Simulation summary

| crystal | space group | case | functional | remark | result | expt. |
|---|---|---|---|---|---|---|
| NNb | P-62m, #189 | - | r2SCAN | - | volume 11 Å³ per atom | NNb (Fm-3m): volume = 10.50 Å³/atom (diffraction) |
| Au₃Cs₄Pt | P-3m1, #164 | - | r2SCAN+rVV10 | - | least plasma energy over polarisations 1.32 eV; share of sunlight that a flat surface absorbs 67 %; plasmonic quality −ε1/ε2 at 1064 nm 1.34; reflectance at 1064 nm 40 %; transmittance of daylight through a film 10 nm thick 71 %; contrast of the reflectance between polarisations at 1064 nm 75 points | - |
| In₄SSe₃ | C2/m, #12 | 2D form, 1 monolayer | PBE+D3(BJ) | - | cleavage energy 0.3 J/m² | - |
| AlAs₄Ga₂In | P-4m2, #115 | - | PBE+D3 | - | calculated band gap 0.3 eV | - |
| Ge9Si | I-4m2 | +1.5% shear strain between [100] and [001] | PET-OMAD-S (machine-learned potential) | - | lowest optical phonon at the zone centre (negative if imaginary) 60.09 cm⁻¹ | - |
| AlAs | - | - | PBEsol | - | elastic constant C44 51.33 GPa; Poisson's ratio (Hill average) 0.269; Vickers hardness (empirical estimate) 5.978 GPa; longitudinal speed of sound in a polycrystal 5.819 km/s; transverse speed of sound in a polycrystal 3.273 km/s; elastic Debye temperature 381.8 K | C44 = 57 GPa (zincblende, 298 K), Poisson's ratio = 0.3 (zincblende), Vickers hardness = 5 GPa (zincblende), longitudinal speed of sound = 5.7 km/s (approximate, derived from GaAs/AlAs superlattice line frequencies with elastic model, along growth axis, Raman folded acoustic phonons), Debye temperature = 417 K (sphalerite) |
| Bi₄La₃Pt₃ | I-43d, #220 | - | PBE | - | net moment 0.0 μB per atom | - |
| FeNa₂O₄Ru | P2/m, #10 | double counting: following, kelvin: 600 | PBEsol+DMFT at 600 K, paramagnetic | - | gap of the paramagnet by DMFT 0.0 eV; paramagnet's largest lasting local moment along one axis by DMFT 4.7 μB; largest instantaneous local moment along one axis by DMFT 4.77 μB | - |
| D022-Ga₃Ti | I4/mmm, #139 | - | r2SCAN | - | density 6.91 g/cm³; energy above competing phases -35 meV/atom; cohesive energy 3.70 eV/atom; states at Fermi level 0.33 per eV per atom | - |
| NbOZr₃ | Pm-3m, #221 | - | r2SCAN | - | density 7.03 g/cm³; energy above competing phases 96 meV/atom; cohesive energy 6.39 eV/atom; states at Fermi level 0.54 per eV per atom | - |
| In₂MnP₄Sn | I-4, #82 | - | r2SCAN | - | calculated band gap 0.9 eV | - |
| NaAlH4 | I41/a | - | HSE06 | - | static permittivity 9 | - |
| O₄TcZn₂ | P4₁22, #91 | - | r2SCAN | - | largest atomic moment 1.68 μB; magnetisation 0.00 T; lead of parallel spins over the best other order -27 meV per magnetic atom | - |
| BaCu | P6₃/mmc, #194 | - | isotropic Eliashberg theory in PBEsol | - | superconducting temperature by isotropic Eliashberg theory 0.0 K | - |
| O₆P₂Pb | P-1, #2 | - | r2SCAN+rVV10 | - | volume 14 Å³ per atom | O6P2Pb (P21/c): volume = 13.91 Å³/atom (diffraction) |
| AlIn3 | Pm-3m | - | r2SCAN | - | density of states within about 0.4 eV of the Fermi level 0.437 states/eV per atom | - |
| Y2PtAg | Pmc21 | - | r2SCAN | - | net moment 0.0 μB per atom | - |
| CuLaP₂Zn | P3m1, #156 | - | r2SCAN | - | net moment 0.0 μB per atom | - |
| ScGaAlN3 | P3m1 | - | LDA | - | energy of formation -1.4 eV per atom | - |
| AlN₂Sc | P-4m2, #115 | - | PBEsol on HSE06 bands + spin-orbit coupling | doubtful | hole mobility at 300 K (normal to the strained plane) 94.00 cm²/(V s) | - |
| Al₃As₂P | Imm2, #44 | (010) facet, 6.0 Å slab | MACE-MPA-0 (machine-learned potential) | - | surface energy 0.6 J/m² | - |
| BiBr₆Cs₂Li | P-3m1, #164 | temperature: 300, bands: hse06, carriers: holes, doping: 19 | AMSET (r2SCAN's bands fitted to HSE06's, with spin-orbit coupling) | - | mobility of holes at 300 K by AMSET 1 cm²/(V s); mobility of holes at 300 K by AMSET along the second-best axis 1 cm²/(V s); share of polar phonons in the pure crystal's scattering of holes at 300 K 99 %; rate at which polar phonons scatter holes in the pure crystal at 300 K 792.1 per ps; mobility with 10¹⁹ holes per cm³ at 300 K by AMSET 2 cm²/(V s); conductivity with 10¹⁹ holes per cm³ at 300 K by AMSET 4 S/cm | - |
| NiPt₂Ta | P2₁, #4 | - | r2SCAN | - | calculated band gap 0.0 eV | - |
| BaK₆S₄ | P4₂/nmc, #137 | gap: HSE06, wavelength: 589, thickness: 500 | r2SCAN | - | calculated Kane energy of the transition across the least direct gap 0.00 eV | - |
| NaS₂Ti | R-3m, #166 | j: 0.0, double counting: fixed, kelvin: 600 | PBEsol+DMFT at 600 K with J = 0 eV and a fixed double counting | - | magnetic ions' share of the states at the poorer edge of the gap by DMFT, taken as 0 if there is no gap or a wide band sets it 0.0 % | - |
| CsRbBr2 | P4/mmm | - | an optimally tuned hybrid with spin-orbit coupling | - | calculated band gap 7.4 eV | - |
| AlSi₂Tc₂ | I4/mmm, #139 | compare: mixture | PBE against the same mixture | - | energy in PBE above the mixture of its competing phases 2 meV per atom | - |
| cristobalite-type AsBO₄ | - | - | PBEsol | - | density 3.59 g/cm³ | density = 3.64 g/cm³ |
| MgO₆Zn₅ | Cm, #8 | - | r2SCAN | - | electronic permittivity by r2SCAN 4.05 | - |
| Ga₆GdPt₃ | P-6m2, #187 | - | r2SCAN | the magnetic order is undecided | net moment 0.7 μB per atom | - |
| NiPd₂Zn | I4/mmm, #139 | - | r2SCAN | - | density 10.41 g/cm³; energy above competing phases 77 meV/atom; cohesive energy 3.86 eV/atom; states at Fermi level 0.94 per eV per atom | - |
| cubic Mg₂Sn | - | - | optB88-vdW | - | volume 26 Å³ per atom | volume = 25.73 Å³/atom (diffraction) |